zinc-blende beryllium selenide by DFT-PBEsol (remark: without LO-TO splitting) => top optical phonon 511 cm⁻¹ [expt.: BeSe (F-43m): highest zone-centre phonon 501 cm⁻¹ (film, Raman scattering)]